{"formula": "AlBP2", "sg": "R3m", "xc": "optB88-vdW", "lowest optical-branch frequency at the BZ center (negative for an imaginary mode) [cm^-1]": 137.9}
{"formula": "C2 Si1 Zr1", "sg": "P3m1, #156", "xc": "GGA-PBEsol", "lowest optical-branch frequency at the BZ center (negative for an imaginary mode) [cm^-1]": 165.8}
{"formula": "NaCl-type lanthanum monotelluride", "case": "(111) biaxial strain, ε∥ = -4.5%, ε⊥ = 0", "xc": "GGA-PBE", "lowest optical-branch frequency at the BZ center (negative for an imaginary mode) [cm^-1]": 169.5}
{"formula": "Ag3 B2 La1", "sg": "P6/mmm, #191", "xc": "PET-MAD-S 1.6 (machine-learned potential)", "lowest optical-branch frequency at the BZ center (negative for an imaginary mode) [cm^-1]": 88.26}
{"formula": "Cd4 Se3 Te1", "sg": "P-43m, #215", "xc": "GGA-PBEsol", "lowest optical-branch frequency at the BZ center (negative for an imaginary mode) [cm^-1]": 35.94}
{"formula": "Al1 Ba1 Ge1 H1", "sg": "P3m1, #156", "case": "pressure: 4 GPa", "xc": "PET-MAD-S 1.6 (machine-learned potential)", "lowest optical-branch frequency at the BZ center (negative for an imaginary mode) [cm^-1]": 125.9}
{"formula": "Al3 Rh1", "sg": "Pm-3m, #221", "xc": "PET-OMAD-S (machine-learned potential)", "lowest optical-branch frequency at the BZ center (negative for an imaginary mode) [cm^-1]": 130.1}
{"formula": "MoPt2-type VPt2", "xc": "GGA-PBE", "lowest optical-branch frequency at the BZ center (negative for an imaginary mode) [cm^-1]": 98.39}
{"formula": "Al1 Ge2 La2 Pt1", "sg": "Imm2, #44", "xc": "GGA-PBE", "lowest optical-branch frequency at the BZ center (negative for an imaginary mode) [cm^-1]": 43.42}
{"formula": "zinc-blende boron nitride", "case": "-3% isotropic strain within the (001) plane", "xc": "GGA-PBEsol", "lowest optical-branch frequency at the BZ center (negative for an imaginary mode) [cm^-1]": 1093}
{"formula": "stishovite (silica)", "xc": "GGA-PBEsol", "lowest optical-branch frequency at the BZ center (negative for an imaginary mode) [cm^-1]": 216.4, "directionally averaged lattice thermal conductivity κL at 300 K [W/(m K)]": 79.16, "phonon thermal conductivity κph in the plane normal to c at 300 K [W/(m K)]": 61.59, "lattice thermal conductivity in the c direction at 300 K [W/(m K)]": 114.3, "isotopically pure lattice thermal conductivity κ_pure at 300 K, averaged over x, y and z [W/(m K)]": 80.86, "experiment": "thermal conductivity = 80 W/(m K) (single crystal, 295 K, time-domain thermoreflectance)"}
{"formula": "ruthenium (Ru)", "case": "pressure: 3 GPa", "xc": "DFT-LDA", "lowest optical-branch frequency at the BZ center (negative for an imaginary mode) [cm^-1]": 202.1}
{"formula": "L10 titanium aluminide", "xc": "DFT-LDA", "lowest optical-branch frequency at the BZ center (negative for an imaginary mode) [cm^-1]": 274.0}
{"formula": "C2 Si1 Ta1", "sg": "R3m, #160", "xc": "GGA-PBEsol", "lowest optical-branch frequency at the BZ center (negative for an imaginary mode) [cm^-1]": 136.9}
{"formula": "Co2 Ni1 Pt1", "sg": "I4/mmm, #139", "xc": "EAM (force field)", "lowest optical-branch frequency at the BZ center (negative for an imaginary mode) [cm^-1]": 147.7}
{"formula": "Mo1 Se2 Te2 W1", "sg": "P-6m2, #187", "xc": "rev-vdW-DF2", "lowest optical-branch frequency at the BZ center (negative for an imaginary mode) [cm^-1]": 23.97}